1. Ca2AlNbO6 [I4/m]: DFT-PBEsol lowest Γ-point phonon frequency excluding acoustic modes (imaginary reported as negative) -106.0 cm^-1, average ε_∞ 4.656, orientationally averaged refractive index in the long-wavelength limit 2.158, refractive index difference n_e − n_o 0.029
2. ordered InSe0.5S0.5 [P3m1]: r2SCAN+rVV10 V_zz(Se) -6.35 ×10²¹ V/m², Se quadrupolar asymmetry parameter η_Q 0.00, V_zz(S) 11.1 ×10²¹ V/m², S quadrupolar asymmetry parameter η_Q 0.00, S NQCC (absolute value) 18.7 MHz, S NQR frequency ν_NQR (highest line) 9.34 MHz
3. Fr3MnF6 [I4/mmm]: r2SCAN+U Mn 3d electron count per atom (filled states) 4.8, centre of gravity of the occupied Mn 3d states with respect to the top of the valence band -3.85 eV, F 2p electron count per atom (filled states) 5.7, centre of gravity of the occupied F 2p states with respect to the top of the valence band -3.63 eV
4. ScNaSi2O6 pyroxene: DFT (r2SCAN) V/N 11 Å3/atom; vs measured: volume 11.38 Å³/atom (diffraction)